DFT results

Within DFT-r2SCAN, SrMgNiPdSi2 in P21/m is found to have an atomic volume of 18 Å³ per atom.

Sn₂NpKCl₈ in P-1 was studied in r2SCAN+rVV10, where its DOS effective mass md* of the conduction band equals 14 m_0, its effective density of states for electrons at T = 300 K equals 1.3e+21 per cm³, its spacing of the two lowest conduction bands in the spin channel of the CBM equals 0.02 eV, its energy offset to the CBM of the other spin channel equals 0.38 eV, its hole effective mass equals 44 m_0 and its hole density-of-states effective mass equals 12 m_0.

Within DFT-r2SCAN, HfTe₃O₈ in Ia-3 is found to have an E_above_hull of 0.0 meV atom⁻¹, a cohesive energy of 4.76 eV atom⁻¹, a D_calc of 6.25 g/cm^3 and a formation energy with SOC of -1.756 eV atom⁻¹.

Within DFT-r2SCAN, K4ZnW3O12 in P-1 is found to have an atomic volume of 18 Å³ per atom. In the lab, K4ZnW3O12 (P-1) shows a volume of 17.56 Å³/atom (diffraction).

NiNa₂H₆ in Fm-3m was studied in DFT-r2SCAN, where its E_above_hull equals 0.0 meV atom⁻¹, its cohesive energy equals 2.56 eV atom⁻¹ and its D_calc equals 2.11 g/cm^3.

FeH₂C₈O₈F₁₂ in P-1 was studied in r2SCAN+U+rVV10 shifted to the HSE06 gap, where its 589 nm refractive index along an indicatrix axis inclined at 12° to b equals 1.47, its refractive index for 589 nm light polarised at an angle of 37° to the a-axis equals 1.52 and its principal refractive index at 589 nm (axis inclined 37° to c) equals 1.56.

Within DFT-r2SCAN, Rb2Li5B7O14 in Ama2 is found to have a most intense Raman peak of 1518 cm-1, a Raman peak area percent (strongest line) of 10, a Raman scattering efficiency of the most intense mode of 5.5 ×10⁻⁹ per cm per sr, a Raman efficiency summed over all modes of 53 ×10⁻⁹ per cm per sr and an average electronic dielectric constant of 2.44.

The Vac(O)–Y(Ge) pair in quartz-type GeO₂ was studied in DFT-HSE06 (remark: the host may rearrange around Y_Ge–v_O(-1); Y_Ge can rearrange into a lower defect), where its pairing energy (n-type limit, EF = Ec, energy cost of separating the pair) equals 0.35 eV.

NiHfGe in F-43m was studied in DFT-r2SCAN (remark: signs depend on the cell's orientation), where its electro-optic tensor element r41 equals 1.33 pm/V.

Within r2SCAN+rVV10, La₂SiO₅(100) (P2₁/c) with a Bi₁₂GeO₂₀(100) (I23) overlayer is found to have a shortest interatomic distance across the interface of 2.11 Å.

Within DFT-HSE06, TaCaSi₄C₂N₅ in Cmc2₁ is found to have a calculated direct band gap of 2.22 eV.

Within DFT-HSE06, GaAlIn₄P₂As₄ in Cm (-0.75% biaxial strain in the (001) plane) is found to have a longest As–X distance (X = first-shell neighbor) of 2.637 Å and a lattice strain Δd/d0 of the (001) planes of 0.413 %.

Sb-121 Mossbauer data on PrSbO₄ in P2₁/c was studied in DFT-r2SCAN, where its Sb IS vs. InSb equals 7.97 mm/s, its Sb Mössbauer quadrupole coupling constant e²qQ equals 2.04 mm/s, its Sb-site Vzz equals -4.65 ×10²¹ V/m² and its EFG asymmetry (Sb) equals 0.83.

RuGe2 in I4/mcm was studied in DFT-PBEsol, where its atomic volume equals 15 Å³ per atom.

Pb2SnSe2Te in P-3m1 (+4.5% biaxial strain in the (10-10) plane) was studied in rev-vdW-DF2, where its strain-induced change in total energy equals 27.12 meV atom⁻¹ and its avg. in-plane stress (+ = tension) equals 2.907 GPa.

CoCaN in P4₂/mmc (double counting: fixed, bands: r2scan, kelvin: 600, wavelength: 5000) was studied in r2SCAN+DMFT at 600 K with no U on the anions and a fixed double counting (remark: as a metal, which may be false), where its PM-phase bandgap Eg in the DMFT calculation of optical spectra equals 0.0 eV, its DMFT reflectance at 5000 nm equals 86 %, its DMFT-calculated linear absorption coefficient for 5000 nm light equals 34.1 per μm, its DMFT optical spectral weight below 0.5 eV relative to band theory equals 72 %, its DMFT solar absorptance of a flat surface equals 52 % and its daylight transmittance of a 10 nm film of the metal from dynamical mean-field theory equals 64 %.

Within DFT-r2SCAN, GaTlCs₂Cl₆ in Fm-3m is found to have a lowest optical phonon frequency at Γ (imaginary shown as negative) of 13.27 cm-1.

Within DFT-r2SCAN, In₃ZnRh₂Mg₃ in P-62m is found to have a bulk modulus B of 84 GPa.

Within r2SCAN+U, NiCrO(PO4) in C2/c is found to have a bulk modulus B of 177 GPa.

Within DFT-r2SCAN, Pt₃Pd₂Ni₃ in C2/m is found to have a Pd-site Vzz of 0.90 ×10²¹ V/m², an EFG asymmetry (Pd) of 0.49, a Pd quadrupolar coupling magnitude of 14.4 MHz and a highest zero-field quadrupole resonance frequency of the Pd nuclei of 4.15 MHz.

V4Ge2CN in P-3m1 was studied in DFT-r2SCAN, where its d(log moment)/d(log volume) equals 11.8 and its hydrostatic bulk modulus equals 146 GPa.

Within r2SCAN+U shifted to the HSE06 gap, CrYbF₆ in R-3 is found to have a photon energy hν at the 1 per micron onset of direct absorption of 4.69 eV, a calculated excess of the optical onset over the energy gap of 0.03 eV, a photon energy hν at the 10 per micron onset of direct absorption of 4.70 eV, a coefficient of direct absorption for 589 nm light of 0.00 per μm and an ideal solar cell efficiency for a 0.5 μm thick absorber with direct absorption only of 0.0 %.

Within r2SCAN+rVV10 with HSE06 band edges, monolayer MoTe2 on ZrSiSe (remark: this method failed a lab check: a barrier's change between two contacts, against spectra) is found to have an Ec − EF at the interface of 1.14 eV and an EF − Ev at the interface of 0.231 eV.

Zr(Ac) in ZrAc₂Cs₂Se₆ in C2/m (in the growth that favours it most) was studied in r2SCAN+rVV10 with HSE06 band edges (remark: further charges may be stable), where its formation energy for EF in the middle of the band gap equals -0.30 eV.